Computed values

Formula & Symmetry & Case & experiment & Theory & Remark & Result \\
\hline
La2AgZn3Ge4 & P-4m2 & - & - & r2SCAN meta-GGA & - & V_zz at the La nucleus 3.35 ×10²¹ V/m²; (V_xx − V_yy)/V_zz at the La site 0.49; La quadrupolar coupling magnitude 16.7 MHz; highest-frequency La NQR line 3.48 MHz; V_zz at the Ag nucleus -3.90 ×10²¹ V/m²; (V_xx − V_yy)/V_zz at the Ag site 0.00 \\
Y6Ga2Al & P-62m & - & - & r2SCAN meta-GGA & - & aluminum 3p occupation number per atom 2.6; Al 3p-band center vs. E_F (occupied states) -1.33 eV \\
Mn3AgAsTe2 & Imm2 & - & - & HSE06 hybrid DFT & - & calculated band-gap energy 0.9 eV \\
CrWO4 & Cmmm & - & - & r²SCAN+U shifted to the HSE06 gap & - & calculated excess of the optical onset over the energy gap 1.28 eV; photon energy hν at the 10 per micron onset of direct absorption 2.72 eV; direct absorption coefficient at 589 nm 2.1 per μm; limiting efficiency of a 0.5-micrometre-thick solar cell based on the direct absorption spectrum 6.6 % \\
C8H16FeN4Na2O4S2 & P21/c & (100) surface, ending in half a plane of Na over 2 H, from the bulk band edges & - & r²SCAN+rVV10 & - & valence band maximum below the vacuum level 5.3 eV \\
(100) Fe5Co3 surface & I4/mmm & 5.9 Å film & - & r2SCAN meta-GGA & - & density of states within about 0.2 eV of the Fermi energy 0.527 states/eV per atom; spin polarization near E_F -62.27 %; largest local spin magnetic moment μ_spin 3.106 Bohr magnetons \\
Pd8Bi2As & P4/mmm & - & - & r2SCAN meta-GGA & - & Im ε_inter at ħω = 3 eV 11; Im ε_inter at ħω = 5 eV 7.0 \\
ScVO3 & Ibca & - & - & r²SCAN+U with independent particles and r²SCAN+U's gap, where absorption reaches 1 per μm & by direct transitions alone, 0.26 eV above the indirect gap & photon energy at α = 1 × 10⁴ cm⁻¹ 1.32 eV \\
NdBi2O4I & P4/mmm & - & - & r²SCAN shifted to the HSE06 gap & 4f levels left out & calculated excess of the optical onset over the energy gap 0.48 eV; photon energy hν at the 10 per micron onset of direct absorption 3.43 eV; direct absorption coefficient at 589 nm 0.00 per μm; limiting efficiency of a 0.5-micrometre-thick solar cell based on the direct absorption spectrum 9.1 % \\
Ag2HgSnS3Se & Cm & +1% uniaxial strain along [010] & - & DFT (PBEsol) & - & volume per atom 25 Å3/atom \\
α-Al2O3 & R-3c & ruthenium interstitial & - & DD-RSH-CAM & further charges may be stable & zero-phonon transition energy for hole capture by the q = +1 defect 6.78 eV; reorganisation energy λ for hole capture by a centre of charge +1 1.80 eV; mean phonon energy ħω for hole capture at q = +1 84 meV; HR factor S, lower limit (h⁺ capture, charge state +1) 21.5; classical hole capture barrier (q = +1) 3.44 eV; PL peak position for radiative hole capture by the +1 charge state 4.98 eV \\
Cd4As2I3 & Pa-3 & - & volume = 30.46 Å³/atom (diffraction) & MS2 & - & volume per atom 31 Å3/atom \\
BaEu2PdO5 & P4/mbm & at 300 K & - & r2SCAN meta-GGA & - & κ_ph 2.2 W/m·K; lattice thermal conductivity κ_l in the absence of isotopic disorder 2.2 W/m·K; lattice thermal conductivity including grain-boundary scattering (100 nm grains) 1.9 W/m·K; lattice thermal diffusivity (D_lat) 0.90 mm²/s; C_V per unit volume 2.46 MJ/(m³ K); heat-capacity-weighted anharmonic linewidth (% of frequency) 3.6 \\
Cu2B2SeS3 & C2 & missing selenium atom & - & r²SCAN with HSE06 band edges & - & N_unpaired (q = +2) 0.00; N_unpaired (q = 0) 0.00; N_unpaired (q = -1) 1; N_unpaired (q = -2) 0.00 \\
(TiO2)0.936(Bi2O3)0.064 glass & - & - & - & r²SCAN+rVV10 & a learned potential made the glass & site-averaged Bi Born charge 4.85 e; site-averaged O Born charge -2.69 e; site-averaged Ti Born charge 5.28 e \\
Sr3In5 & Cmcm & neutral missing indium atom, site 4c at 0 0.84 0.25, In-rich & - & r2SCAN meta-GGA & - & E_f (unrelaxed) 1.60 eV \\
BiAsSe3 & R3m & - & - & sX-LDA & - & electron effective mass m* 0.22 m_e \\
ScGaAlN3 & P3m1 & - & - & rSCAN & - & calculated minimum direct energy gap 2.454 eV \\
Zr4Ni2N & Fd-3m & - & - & r2SCAN meta-GGA & - & L* (CIELAB colour) 74; a* value 1; CIELAB b* -4; chroma C* 4 \\
(101) Cu2BeSiSe4 surface & I-42m & half a layer of Be termination above Se & - & r2SCAN meta-GGA & - & surface energy averaged over both terminations 0.42 J/m^2; average of the principal surface stresses (mean of both faces, tension positive) -0.2 N/m \\
BaZn2Al4 & Cmmm & - & - & r2SCAN meta-GGA & - & intraband plasma frequency 5.77 eV; rms Fermi velocity ⟨v_F²⟩^(1/2) 8.14 ×10⁵ m/s; resistivity–mean free path product (ρλ) 13.2 ×10⁻¹⁶ Ω m²; lowest free-carrier plasma energy 3.89 eV; largest principal plasma frequency 6.61 eV; ρλ along the most favorable axis 10.5 ×10⁻¹⁶ Ω m² \\
Ba3NSe & C2/c & - & - & r²SCAN+rVV10 & - & formation energy from the elements -1.2 eV/atom \\
baddeleyite-type HfO2 & - & selenium at the oxygen position, site 4e at 0.43 0.17 0.66, in the growth that favours it most & - & r²SCAN with HSE06 band edges & further charges may be stable & ΔE_f(q = +4) with the Fermi energy at the VBM -3.97 eV; ΔE_f(q = +3) with the Fermi energy at the VBM -2.30 eV; ΔE_f(q = +2) with the Fermi energy at the VBM -1.05 eV; ΔE_f(q = +1) with the Fermi energy at the VBM 1.33 eV; ΔE_f(q = 0) with the Fermi energy at the VBM 3.29 eV; ΔE_f(q = -1) with the Fermi energy at the VBM 8.96 eV \\
Y2Ni4AuAs3 & P-4m2 & - & - & r2SCAN meta-GGA & - & real part of the dielectric function at 633 nm 1.2; imaginary part of the dielectric function at 633 nm 14 \\
LaYSn2 & Amm2 & - & - & SevenNet-l3i5 (machine-learned potential) & - & volume per atom 30 Å3/atom \\
Ta4CoAl & P4/mcc & (101) surface, 7.8 Å film & - & EAM (force field) & - & specific surface energy 1.9 J/m^2 \\
Tl2WF7 & Cc & - & - & r²SCAN+U & - & magnetic moment on the tungsten atom 0.47 Bohr magnetons \\
(NH4)3Zr2(SO4)F9·2H2O & C2/m & - & - & r²SCAN+rVV10 & - & mean Bader charge on nitrogen atoms -1.15 e; mean Bader charge on hydrogen atoms 0.54 e; mean Bader charge on zirconium atoms 2.88 e; mean Bader charge on sulfur atoms 4.06 e; mean Bader charge on oxygen atoms -1.38 e; mean Bader charge on fluorine atoms -0.76 e \\
P63/mmc Ti2AlC(0001) on F-43m InP(111)B & - & - & - & r²SCAN+rVV10 with HSE06 band edges & this method failed a lab check: a barrier's change between two metals on one substrate & barrier height Φ_Bn 0.275 eV; barrier height Φ_Bp 1.11 eV \\
La2Ni3As4 & P-4m2 & - & - & r2SCAN meta-GGA & - & formation energy from the elements -1.0 eV/atom \\
Ca4AsTe2Cl & P2/m & - & - & HSE06 hybrid DFT & - & calculated band-gap energy 1.7 eV \\
(11-21) TaV2B6 surface & P6/mmm & 3 B termination above TaV2 & - & r2SCAN meta-GGA & - & E_vac − E_F 4.6 eV \\